First-principles data

Zn3CoO4 (space group P3m1) by r2SCAN+U -> gain of a spin spiral over the lowest collinear order 3.4 meV per magnetic atom, twist of the spin spiral 741 ° per nm, period of the spin spiral 5 Å, angle from collinear of the spiral's nearest spins that turn 60 °
tetragonal WZrO<sub>4</sub> (space group I4<sub>1</sub>/amd), for T = 600 K by r2SCAN+U -> frequency below which heat is carried in 100 nm grains (50%) 137 cm-1, frequency below which heat is carried in 100 nm grains (90%) 430 cm-1
trigonal NaCsB<sub>2</sub>Cl<sub>8</sub> (space group P-3) by r2SCAN+rVV10 -> energy above hull 2 meV/atom, cohesive energy 3.66 eV/atom, density 2.61 g/cm³
Zn/Ge-doped SnO<sub>2</sub> glass (13 cation % Zn and 11 cation % Ge) by r2SCAN+rVV10 (remark: a learned potential made the glass) -> harmonic heat capacity (100 K) 0.164 J/(g K), harmonic heat capacity (150 K) 0.246 J/(g K), harmonic heat capacity (200 K) 0.309 J/(g K), harmonic heat capacity (250 K) 0.358 J/(g K), harmonic heat capacity (300 K) 0.393 J/(g K), harmonic heat capacity (400 K) 0.439 J/(g K)
rhombohedral Sb<sub>3</sub>Se<sub>4</sub> (space group R-3m) by r2SCAN+rVV10 -> exfoliation energy 19.9 meV/Å², exfoliation energy 43 meV/atom, layer states at Fermi level 0.45 per eV per atom, layer work function 4.62 eV, layer thickness between outermost nuclei 9.77 Å
orthorhombic Pb(OH)Br (lead hydroxide bromide) (space group Pnma) by r2SCAN shifted to the HSE06 gap with spin–orbit coupling -> onset of direct absorption at 1 per μm 3.78 eV, calculated onset above band gap 0.03 eV, onset of direct absorption at 10 per μm 4.10 eV, direct absorption at 589 nm 0.00 per μm, efficiency of an ideal solar cell 0.5 μm thick by direct absorption 0.3 %
monoclinic MnTi<sub>4</sub>Hf (space group C2/m) by r2SCAN -> shear modulus 67.9 GPa, Young's modulus 174 GPa, Poisson ratio 0.28, density 7.08 g/cm³, hydrostatic bulk modulus 130 GPa, universal anisotropy index 0.13
tetragonal InZn<sub>4</sub>Au<sub>5</sub> (space group P4/mmm) by r2SCAN -> electrons per atom (filled shells, In 5p) 2.4, band centre from the Fermi level (filled shells, In 5p) -4.30 eV
monoclinic ZrCrAgS<sub>4</sub> (space group Cm) by r2SCAN shifted to the HSE06 gap -> refractive index at long wavelengths 3.01, electronic permittivity 9.06, refractive index at 589 nm 3.73, birefringence at long wavelengths 0.210, birefringence at 589 nm 0.721, onset of direct absorption at 1 per μm 1.63 eV
monoclinic Mg<sub>5</sub>Ca<sub>2</sub>Si<sub>8</sub>O<sub>22</sub>F<sub>2</sub> (space group C2/m) by r2SCAN -> strongest infrared line 961 cm-1, strongest infrared line's intensity 4586 km/mol, total infrared intensity 25821 km/mol, highest polar longitudinal frequency 1177 cm-1
In3Se (space group R-3m) by r2SCAN+rVV10 -> states at the Fermi level per eV per atom of its element (In 5s) 0.12, states at the Fermi level per eV per atom of its element (In 5p) 0.27, states at the Fermi level per eV per atom of its element (Se 4p) 0.17
AuPd2In (space group P4/mmm) by PBEsol -> energy of formation -0.46 eV per atom
tetragonal NiTi<sub>4</sub>Si (space group P4/mcc) by r2SCAN -> log moment slope with log volume 4.50
orthorhombic LuGdO<sub>3</sub> (001) surface (space group Pnma), 2 O termination above O by r2SCAN -> moment within spheres of topmost atoms (Gd) 6.82 μB
β-zirconium nitride bromide, O<sub>N</sub> defect by HSE06 -> transition level above valence band (+1/0) 2.27 eV, transition level below conduction band (+1/0) 0.10 eV
rhombohedral PdF<sub>3</sub> (palladium(II,IV) fluoride) (space group R-3c), strained +5.4% in shear between [1-100] and [11-20] by PBEsol -> density of states within about 0.2 eV of the Fermi level 0.688 states/eV per atom, energy relative to the unstrained cell 1.883 meV/atom, shear stress 0.865 GPa
tetragonal CdZnTe<sub>2</sub>(100) [zincblende (110)]/tetragonal CuInS<sub>2</sub>(110) by r2SCAN+rVV10 -> work of separation 0.435 J/m², shortest distance across 2.59 Å, interface dipole -0.456 eV
NiSeO2 (space group Pm) by r2SCAN+U -> elastic constant (C11) 140 GPa, elastic constant (C12) 64.3 GPa, elastic constant (C13) 26.4 GPa, elastic constant (C22) 130 GPa, elastic constant (C23) 15.0 GPa, elastic constant (C33) 74.0 GPa
tetragonal CaLi<sub>2</sub>OSe (space group P4/mmm) by HSE12s -> calculated band gap 3.79 eV
tetragonal NbZrAs (space group P4/nmm) by PBEsol -> volume 17.9 Å³ per atom
TiW2O6 (space group P21) by r2SCAN+U -> calculated least direct gap 0.47 eV
monoclinic V<sub>2</sub>S<sub>3</sub> (vanadium sesquisulfide) (space group P2<sub>1</sub>/m) by r2SCAN -> nearest neighbours (V–S) 2.27 Å
monoclinic CuPbP<sub>2</sub>O<sub>7</sub> (space group P2<sub>1</sub>/c), for T = 300 K by r2SCAN -> median speed (heat carriers along the best direction) 1.3 km/s, median lifetime (heat carriers along the best direction) 4.6 ps
SrZrO3 (space group Pnma), La on Sr's site by r2SCAN with HSE06 band edges (remark: further charges may be stable) -> transition level above valence band (+1/0) 5.15 eV, transition level below conduction band (+1/0) 0.16 eV
Na2MgZrSe4 (space group P2/m) by r2SCAN -> energy above hull 10 meV/atom, cohesive energy 3.98 eV/atom, density 4.30 g/cm³
monoclinic GaRhLa<sub>3</sub> (space group C2/m) by r2SCAN -> bulk modulus 45 GPa
1L MoS<sub>2</sub> on a ZrSiS electrode by r2SCAN+rVV10 -> unrelaxed work of separation 0.297 J/m², spacing 3.29 Å, work function of the contact 4.84 eV, change of vacuum level on adding the sheet 0.117 eV
tetragonal NbRuO<sub>4</sub> (110) surface (space group I4<sub>1</sub>md), 7.2 Å slab by r2SCAN -> surface energy 1.40 J/m²
tetragonal MgAs<sub>4</sub>(100)/trigonal HfS<sub>2</sub>(0001) by r2SCAN+rVV10 -> work of separation 0.239 J/m², shortest distance across 2.49 Å, interface dipole -0.523 eV
tetragonal MgScY (space group I4mm) by r2SCAN -> elastic constant (C11) 75.9 GPa, elastic constant (C12) 23.5 GPa, elastic constant (C13) 42.1 GPa, elastic constant (C33) 51.6 GPa, elastic constant (C44) 49.7 GPa, elastic constant (C66) 28.2 GPa
Rb2BaPt2(CN)8 (space group P4/mmm) by r2SCAN -> volume 20.3 Å³ per atom [expt.: volume 20.13 Å³/atom (298 K, diffraction)]
monoclinic YbFeP<sub>2</sub>O<sub>8</sub> (space group C2/m) by r2SCAN+U -> distance to the next valence band of its spin 0.09 eV